First-principles data

1. bismuth uranium telluride (BiUTe) (No. 129): r2SCAN (remark: the magnetic order is undecided) maximum on-site magnetic moment 2.75 μ_B, spontaneous magnetization 0.36 T, spin polarization ratio at the Fermi energy (absolute value) 70 %, energy of the lowest non-ferromagnetic order relative to the ferromagnetic state 2 meV per magnetic atom [measured: saturation moment per atom 0.7333 μB (single crystal, along c, 2 K, VSM magnetisation against field)]
2. Ca2CrSbO6 (No. 14): r²SCAN+U maximum on-site magnetic moment 2.44 μ_B, spontaneous magnetization 0.30 T, energy of the lowest non-ferromagnetic order relative to the ferromagnetic state 3 meV per magnetic atom [measured: ordered moment 2.6 μB (for Cr, low-temperature neutron powder diffraction), saturation moment per atom 0.236 μB (powder, 5 K, magnetometry)]
3. K3Mg2Ti2F13 (Immm): r²SCAN+U maximum on-site magnetic moment 0.69 μ_B, spontaneous magnetization 0.00 T, energy of the lowest non-ferromagnetic order relative to the ferromagnetic state -23 meV per magnetic atom
4. cesium nickel oxide (Cs2NiO3) (No. 12): r²SCAN+U maximum on-site magnetic moment 1.93 μ_B, spontaneous magnetization 0.00 T, energy of the lowest non-ferromagnetic order relative to the ferromagnetic state -7 meV per magnetic atom
5. lithium aluminum vanadium oxide (LiAlV4O6) (No. 12): r²SCAN+U maximum on-site magnetic moment 2.15 μ_B, spontaneous magnetization 0.00 T, energy of the lowest non-ferromagnetic order relative to the ferromagnetic state -283 meV per magnetic atom
6. FeO(OH) (No. 31): r²SCAN+U maximum on-site magnetic moment 3.95 μ_B, spontaneous magnetization 0.00 T, energy of the lowest non-ferromagnetic order relative to the ferromagnetic state -175.9 meV per magnetic atom [measured: FeO(OH) (goethite, Pnma): ordered moment 3.8 μB (for Fe); FeO(OH) (α, goethite, Pnma): saturation magnetisation 0.0025 T (298 K, approximate, weak ferromagnetism of antiferromagnet)]
7. delafossite AgCrO2 (No. 166): r²SCAN+rVV10 maximum on-site magnetic moment 2.38 μ_B, spontaneous magnetization 0.00 T, energy of the lowest non-ferromagnetic order relative to the ferromagnetic state -18 meV per magnetic atom
8. Na8Fe2O7 (R-3): r2SCAN maximum on-site magnetic moment 3.54 μ_B, spontaneous magnetization 0.00 T, energy of the lowest non-ferromagnetic order relative to the ferromagnetic state -157 meV per magnetic atom
9. cerium platinum germanide (CePtGe) (No. 62): r2SCAN maximum on-site magnetic moment 0.80 μ_B, spontaneous magnetization 0.00 T, spin polarization ratio at the Fermi energy (absolute value) 0.0 %, energy of the lowest non-ferromagnetic order relative to the ferromagnetic state -8 meV per magnetic atom
10. VFeB2 (Imma): r2SCAN maximum on-site magnetic moment 1.92 μ_B, spontaneous magnetization 0.68 T, spin polarization ratio at the Fermi energy (absolute value) 6 %, energy of the lowest non-ferromagnetic order relative to the ferromagnetic state 8 meV per magnetic atom
11. FeHPO4·H2O (No. 4): r²SCAN+U maximum on-site magnetic moment 3.45 μ_B, spontaneous magnetization 0.00 T, energy of the lowest non-ferromagnetic order relative to the ferromagnetic state -7 meV per magnetic atom
12. Rb2LiFeMo3O12 (Pnma): r²SCAN+U maximum on-site magnetic moment 4.01 μ_B, spontaneous magnetization 0.00 T, energy of the lowest non-ferromagnetic order relative to the ferromagnetic state -1 meV per magnetic atom
13. tin technetium oxide (SnTcO4) (No. 109): r2SCAN maximum on-site magnetic moment 1.67 μ_B, spontaneous magnetization 0.00 T, energy of the lowest non-ferromagnetic order relative to the ferromagnetic state -116 meV per magnetic atom
14. NaMn2SbTe (No. 1): r²SCAN+rVV10 maximum on-site magnetic moment 4.14 μ_B, spontaneous magnetization 0.00 T, energy of the lowest non-ferromagnetic order relative to the ferromagnetic state -358 meV per magnetic atom
15. bismuth iron oxide (BiFeO3) (No. 161): LDA maximum on-site magnetic moment 3.18 μ_B, spontaneous magnetization 0.00 T [measured: ordered moment 3.75 μB (R3c, for Fe); BiFeO3 (rhombohedral R3c): saturation magnetisation 0.0149 T (film, 298 K, weak ferromagnetism, maximum field 30 kOe, substrate contribution subtracted, magnetic hysteresis loop)]
16. calcium copper oxide (CaCu2O3) (No. 59): r2SCAN maximum on-site magnetic moment 0.51 μ_B, spontaneous magnetization 0.00 T, energy of the lowest non-ferromagnetic order relative to the ferromagnetic state -101 meV per magnetic atom [measured: ordered moment 0.2 μB (for Cu)]